Simulation summary

We ran DFT-r2SCAN on Na2Y3CuGe3 (Amm2) and found that its density is 4.96 g/cm³, its cohesive energy is 3.94 eV/atom and its states at Fermi level is 0.07 per eV per atom.
When Ir4Zn3Ge (Im-3m) is calculated with r2SCAN, quasi-harmonic to first order, the mean linear thermal expansion at 300 K by r2SCAN is 10.0 10⁻⁶/K, the mean linear thermal expansion from 300 to 1000 K by r2SCAN is 10.3 10⁻⁶/K, the mean Grüneisen parameter at 300 K by r2SCAN is 2.45 and the thermal pressure coefficient at 300 K by r2SCAN is 7.12 MPa/K.
We ran r2SCAN+rVV10 on LiAgGe2Te3 (R3m) (remark: without LO-TO splitting) and found that its top optical phonon is 300 cm-1.
When argutite (GeO2) (under an applied pressure of 8 GPa) is calculated with DFT-PBEsol, the hole mass (harmonic mean over directions) is 1.224 m_e, the shear modulus (Hill average) is 138.7 GPa, the Young's modulus (Hill average) is 355.8 GPa, the elastic constant C11 is 337.3 GPa and the elastic constant C12 is 230.4 GPa. Measurements on GeO2 (P42/mnm) at ambient pressure find a C11 of 337.2 GPa (single crystal, ultrasonics). Measurements on GeO2 (rutile structure, P42/mnm) at ambient pressure find a C12 of 188.2 GPa (298 K). Measurements on GeO2 (tetragonal, P42/mnm) at ambient pressure find a shear modulus of 150 GPa (isotropic average) and a Young's modulus of 378 GPa (isotropic average).
We ran DFT-r2SCAN on AlBPSb (P3m1) (under an applied pressure of 6 GPa) and found that its volume is 18.4 Å³/atom.
We ran DFT-r2SCAN on ZrCu4Cd (F-43m) and found that its density is 8.86 g/cm³, its energy above competing phases is -31 meV/atom, its cohesive energy is 3.89 eV/atom and its states at Fermi level is 0.15 per eV per atom.
When CaSO4 (Cmcm) is calculated with DFT-HSE06, the calculated least direct gap is 7.55 eV.
We ran r2SCAN+U on hexagonal perovskite BaNiO3 and found that its net moment is 0.00 μB/atom.
We ran PET-OMAD-S (machine-learned potential) on KLaS2 (R-3m) (ε_biax = +3% in the (0001) plane) and found that its lowest optical phonon at the zone centre (negative if imaginary) is 79.96 cm⁻¹, its mean lattice thermal conductivity at 300 K is 1.395 W/(m K), its lattice thermal conductivity across the c axis at 300 K is 1.482 W/(m K), its lattice thermal conductivity along the c axis at 300 K is 1.220 W/(m K) and its mean lattice thermal conductivity at 300 K with a single isotope of each element is 1.397 W/(m K).
We ran DFT-r2SCAN on Ba2H3PO3(HPO3)2 (P1) and found that its volume is 14.4 Å³/atom.
We ran PBE+D3(BJ) on a freestanding sheet of InGaSeTe (bilayer, 0° twist, Se atop Te) and found that its binding energy of the two layers is 0.192 J/m².
We ran DFT-r2SCAN on NiCrO4 (Cmcm) and found that its largest atomic moment is 1.57 μB, its magnetisation is 0.00 T and its lead of parallel spins over the best other order is -15 meV per magnetic atom.